Computed values

crystal  symmetry  case  method  remark  result  expt.
schiavinatoite (NbBO₄)  -  -  r2SCAN+rVV10  -  modulus of rigidity (G) 160 GPa; Young's modulus 405 GPa  -
ordered K₀.₅Na₀.₅AlGe  P4mm, no. 99  P = 2 GPa  DFT (PBEsol)  -  lowest optical-branch frequency at the BZ center (negative for an imaginary mode) 69.48 1/cm  -
RhCo₆Pd  P6̄m2, no. 187  -  AM05  -  theoretical E_gap 0.0 eV  -
W₃BC₃  Imm2, no. 44  at the lattice parameters of V₃BC₃  DFT (PBEsol)  -  mean density of states in a window of roughly ±0.2 eV centred on EF 0.412 states/eV per atom  -
CaPdAlSi₂  I4̄m2, no. 119  -  optB88-vdW  -  mean density of states in a window of roughly ±0.2 eV centred on EF 0.225 states/eV per atom; arithmetic mean of the Voigt and Reuss shear moduli 43.74 GPa; isotropic Young's modulus in the Voigt–Reuss–Hill (VRH) scheme 113.0 GPa; single-crystal elastic constant C11 153.2 GPa; single-crystal elastic constant C12 44.50 GPa; single-crystal elastic constant C13 58.49 GPa  -
Tl₂Mn₃F₈  Cmmm, no. 65  -  r2SCAN+U  -  ρ_calc 6.19 g/cm³; energy above the convex hull of competing phases 21 meV atom⁻¹  -
glassy Si₀.₅₈La₀.₃Ca₀.₁₂O₁.₇₃  -  -  r2SCAN+rVV10  a learned potential made the glass; this method failed its lab check; its conductivities tend to be low  100 K thermal conductivity by the Allen-Feldman (AF) method 0.363 W/(m K); 150 K thermal conductivity by the Allen-Feldman (AF) method 0.478 W/(m K); 200 K thermal conductivity by the Allen-Feldman (AF) method 0.554 W/(m K); 250 K thermal conductivity by the Allen-Feldman (AF) method 0.608 W/(m K); 400 K thermal conductivity by the Allen-Feldman (AF) method 0.703 W/(m K); 500 K thermal conductivity by the Allen-Feldman (AF) method 0.738 W/(m K)  -
Ge2S3H2  R-3  +0.75% biaxial strain in the (0001) plane  SevenNet-l3i5+D3(BJ) (machine-learned potential)  doubtful: it relaxed to a cell whose proportions differ from the given one's by over 8%  strain energy 0.134 meV atom⁻¹; mean biaxial stress (tension positive) 0.138 GPa  -
chalcopyrite AgAlS₂  -  -  PBEsol+D3(BJ)  -  theoretical E_gap 1.8 eV  band gap = 3.13 eV (single crystal, room-temperature gap)
MnTe  Pnma, no. 62  -  r2SCAN+rVV10  -  convex hull distance ΔE_hull 45 meV atom⁻¹; atomization energy per atom 3.51 eV/atom; ρ_calc 5.09 g/cm³; energy of formation including the spin-orbit interaction -0.514 eV/atom  MnTe (P63/mmc): cohesive energy = 585 kJ/mol (heats of formation), formation enthalpy = -108.7 kJ/mol (powder, 298 K, EMF with liquid electrolyte); MnTe (α, NiAs type, P63/mmc): density = 6.08 g/cm³ (293 K, X-ray unit cell volume)
CoPtSn₄  R3̄m, no. 166  -  DFT (r2SCAN)  metallic, and in good metals electrons carry most of the heat  K/μ 2.76; longitudinal sound velocity vL 4.05 km/s; transverse speed of sound 2.00 km/s; average sound speed v_avg 2.25 km/s; TD 243 K; minimum lattice thermal conductivity 0.59 W/(m K)  -
Sc5TiNi6  Immm  -  DFT (r2SCAN)  -  ⟨q_Bader⟩(Sc) 1.48 e; ⟨q_Bader⟩(Ti) 1.33 e; ⟨q_Bader⟩(Ni) -1.46 e  -
BaRuAs  P4/nmm, no. 129  at the lattice parameters of BaRuP  AM05  -  lowest optical-branch frequency at the BZ center (negative for an imaginary mode) 73.80 1/cm  -
La₂AgIn₃  P3m1, no. 156  P = 4.5 GPa  PET-MAD-S 1.6 (machine-learned potential)  without LO-TO splitting  ω_max(Γ) 174 1/cm  -
Ba₂Au₂Sn  Immm, no. 71  (100) slab, 7.1 Å slab  r2SCAN+D3(BJ)  -  surface energy γ 0.8 J m⁻²  -
Sn7Ge3Si2  P3m1  -  hybrid DFT (HSE06)  -  theoretical E_gap 0.0 eV  -
ScF3  P6/mmm  -  DFT (r2SCAN)  without LO-TO splitting  ω_max(Γ) 585 1/cm  ScF3 (Pm-3m): highest zone-centre phonon = 520 cm⁻¹ (powder, infrared absorption band)
ordered In₀.₆Al₀.₄Sb₀.₄As₀.₆  R3m, no. 160  ε_[11̄00] = -2%, uniaxial  DFT (PBEsol)  -  mean atomic volume 28 A^3/atom  -
Sr₂NiRh₃Sb₄  P4̄m2, no. 115  -  DFT (r2SCAN)  -  density of states at the Fermi energy 0.55 per eV per atom  -
Rb₃TeSe₂  P6̄2m, no. 189  -  r2SCAN+rVV10  -  convex hull distance ΔE_hull 35 meV atom⁻¹; atomization energy per atom 2.79 eV/atom; ρ_calc 3.65 g/cm³; energy of formation including the spin-orbit interaction -1.057 eV/atom  -
Fr3Bi2Cl9  P-3m1  -  r2SCAN shifted to the HSE06 gap + SOC  -  lowest photon energy with direct absorption coefficient α_dir ≥ 1 μm⁻¹ 2.90 eV; theoretical absorption onset energy minus bandgap 0.13 eV; lowest photon energy with direct absorption coefficient α_dir ≥ 10 μm⁻¹ 3.12 eV; α at 589 nm (direct transitions only) 0.00 per μm; theoretical maximum power conversion efficiency of a 0.5 μm thick solar cell from direct absorption 5.4 %  -
AgAlO₂  Pna2₁, no. 33  substitutional tantalum on the aluminum site (Ta_Al), site fraction 1/8  DFT (PBEsol)  -  theoretical widest DOS gap near the Fermi level EF 0.769 eV; theoretical HOMO-LUMO gap 0.769 eV  undoped AgAlO2 (Pna21): band gap = 2.8 eV (powder)
ordered Cs₀.₅Li₀.₅NH₂  P6₂22, no. 180  -  hybrid DFT (HSE06)  -  theoretical min. direct gap 3.72 eV; bandgap calculated with spin–orbit coupling (SOC) 3.67 eV  -
IrSnS  P21/c  -  DFT (r2SCAN)  -  conduction-band effective mass 1.52 mₑ  -
Zn₃Zr₂TiN₆  P31m, no. 157  -  DFT (PBEsol)  -  mean atomic volume 12 A^3/atom  -
SrAlTaO₅  C2/c, no. 15  at T = 600 K  DFT (r2SCAN)  -  κph ∥ a 2.6 W/(m K); LTC along the b-axis 1.8 W/(m K); c-axis lattice thermal conductivity 2.6 W/(m K)  -
HgBeSe₂  Pna2₁, no. 33  substitutional bromine on the selenium site (Br_Se), crystallographic site 4a located at 0.05, 0.6, 0.67  hybrid DFT (HSE06)  -  (+1/0) thermodynamic transition level above the valence band edge 1.91 eV; (+1/0) thermodynamic transition level below the conduction band edge 0.01 eV  -
monoclinic AlNbO4  C2/m  Al vacancy  r2SCAN with HSE06 band edges  further charges may be stable  full width at half maximum of the emission band at 300 K for electron capture at charge -2 0.69 eV  -
SrIrCuGa  R3m, no. 160  -  DFT (r2SCAN)  -  real part of the dielectric function at 633 nm -5.6; imaginary part of the dielectric constant at a wavelength of 633 nm 11  -
amorphous As31Ge31S38  -  -  r2SCAN+rVV10  a learned potential made the glass; its conductivities tend to be high  minimum thermal conductivity at 300 K (Cahill-Pohl model) 0.43 W/(m K); Cahill–Pohl κ_min in the high-temperature limit 0.44 W/(m K); longitudinal acoustic velocity 3.18 km/s; transverse sound velocity 1.79 km/s  -
PbZnTe₂  P3m1, no. 156  -  r2SCAN+D3(BJ)  -  formation enthalpy -0.3 eV/atom  -
CeNiP₂  I4̄m2, no. 119  -  DFT (r2SCAN)  -  phosphorus 3p band centre (filled states only, Fermi level at zero) -3.79 eV  -